BiCuS2 (#62), H_i | r2SCAN+rVV10 with HSE06 band edges | (−/+) charge transition level above the VBM: 0.87 eV | (−/+) charge transition level below the CBM: 0.43 eV
Ca3Bi2 (P-3m1) | r2SCAN+rVV10 | rms vibrational amplitude of calcium in the c direction at 298 K: 0.165 Å | root mean square atomic displacement (Ca, ⊥ c, 298 K): 0.129 Å | rms vibrational amplitude of bismuth in the c direction at 298 K: 0.152 Å | root mean square atomic displacement (Bi, ⊥ c, 298 K): 0.116 Å
Ba3CaRhO6 (#167) | DFT-r2SCAN | closest Rh–O contact distance: 2.05 Å | closest Ca–O contact distance: 2.35 Å | closest Ba–O contact distance: 2.70 Å
Ag2TaNbO6 (#18) | DFT-r2SCAN | b-axis hole effective mass: 6.3 m_e | m_h* along c: 7.2 m_e | m*_h,a: 7.4 m_e
HfO2 (Pca21), interstitial Ni | r2SCAN with HSE06 band edges (remark: further charges may be stable) | no-phonon line energy for electron trapping by the defect in charge state +2: 3.48 eV | relaxation energy for electron capture in charge state +2: 1.68 eV | E_em (radiative e⁻ capture, initial charge +2): 1.79 eV | spectral width of the emission at T = 300 K (e⁻ capture, initial q = +2): 0.78 eV
La3B2N3 (#10) | DFT-r2SCAN | elastic tensor component C44: 57.7 GPa | elastic tensor component C55: 68.2 GPa | elastic tensor component C66: 85.5 GPa | elastic tensor component C15: -19.5 GPa | elastic tensor component C25: -1.0 GPa | elastic tensor component C35: -20.6 GPa
RbPb2Br5 (I4/mcm), on the r2SCAN+rVV10 structure | r2SCAN0 | theoretical band gap E_g: 4.78 eV [experimental value: optical gap = 3.51 eV (tetragonal layered, powder, optical absorption spectroscopy)]
MnFe4Hg (#129) | DFT-r2SCAN | V/N: 13.9 Å3/atom
CsBaSiO3(OH) (P21) | DFT-r2SCAN | theoretical band gap E_g: 4.34 eV
Cu2ZnSiSe3S (#8), at 300 K | DFT-r2SCAN | phonon thermal conductivity along the a axis: 5.3 W m⁻¹ K⁻¹ | κ_ph ∥ b: 5.2 W m⁻¹ K⁻¹ | κ_ph ∥ c: 5.2 W m⁻¹ K⁻¹
AgV2Se4 (P3m1) | r2SCAN+rVV10 | sliding energy barrier: 1.34 meV/Å^2 | sliding energy barrier (higher value if there are two interlayer gaps): 1.34 meV/Å^2
BaErCuS3 (Cmcm), electrons | r2SCAN with spin–orbit coupling | S (900 K, doping 1e+18 cm⁻³): -579 μV/K | S (900 K, doping 1e+19 cm⁻³): -382 μV/K | S (900 K, doping 1e+20 cm⁻³): -193 μV/K
Cs2LuScTe4 (R-3m), 2 + 2 superlattice | DFT-PBEsol | orientationally averaged effective hole mass (harmonic average): 0.296 m_e
As2P (#12), conduction electrons | r2SCAN with spin–orbit coupling (remark: The undoped crystal's own electrons and holes change the coefficient by 10 μV/K or more up to 10¹⁸ per cm³ at 900 K, and the second set's often at heavier doping and lower temperature too. Those values hang on the gap, and on giving electrons and holes the same relaxation time. r2SCAN usually makes a gap too narrow. HSE06 gives these bands a gap of 1.47 eV) | maximum S²σ/τ at 300 K: 17 ×10¹⁰ W/(m K² s) | maximum S²σ/τ at 600 K: 44 ×10¹⁰ W/(m K² s) | maximum S²σ/τ at 900 K: 76 ×10¹⁰ W/(m K² s)
AmGe(PO4)2 (#12) | r2SCAN shifted to the HSE06 gap | refractive index n along [010] at λ = 589 nm: 1.89 | principal refractive index at 589 nm (34° from a): 1.89 | principal index of refraction at λ = 589 nm with vibration direction 29° from c: 2.09
Zr2Pt2Se7Te (#156) | HSE06+D3(BJ) | minimum optical phonon frequency ω_min at the Γ point (imaginary modes negative): 27.13 cm⁻¹
LaCu3Sb2 (#164) | DFT-r2SCAN | ρ: 7.810 g/cc | average nearest-neighbor distance: 2.732 Å | unit cell dimension a: 4.363 Å | c: 7.390 Å | ⟨d_NN⟩ (Sb site, 10-fold coordination): 2.932 Å
SnGe2 (#12) | DFT-r2SCAN | ΔH_f: 0.05 eV atom⁻¹
Ti3Ni2Zn3 (#189) | DFT-r2SCAN | DOS(E_F): 0.72 per eV per atom
CuAl3As2Se2 (#115) | DFT-PBEsol | ΔH_f: -0.51 eV atom⁻¹
HgSn3SbAs (#11) | r2SCAN+rVV10 | specific surface energy of the easiest face in its most favourable termination: 0.44 J m⁻² | WF of the most easily formed facet in its most stable termination: 4.45 eV
La2AuGa (#38) | DFT-r2SCAN | La 5d partial density of states at the Fermi level per eV per La atom: 0.89 | La 4f partial density of states at the Fermi level per eV per La atom: 0.10 | Au 5d partial density of states at the Fermi level per eV per Au atom: 0.069 | Ga 4s partial density of states at the Fermi level per eV per Ga atom: 0.017 | Ga 4p partial density of states at the Fermi level per eV per Ga atom: 0.74
ScHfRuZn (#99) | DFT-r2SCAN | reflectance at 450 nm: 46 % | reflectance at 550 nm: 53 % | reflectance at 633 nm: 53 % | reflectance at 650 nm: 53 %
C20H20Cl2N2O4 (#2) | r2SCAN+rVV10 | effective hole mass at 15 degrees from the direction perpendicular to the a–c plane: 2.6 m_e | hole mass 15° off the c-axis: 8.2 m_e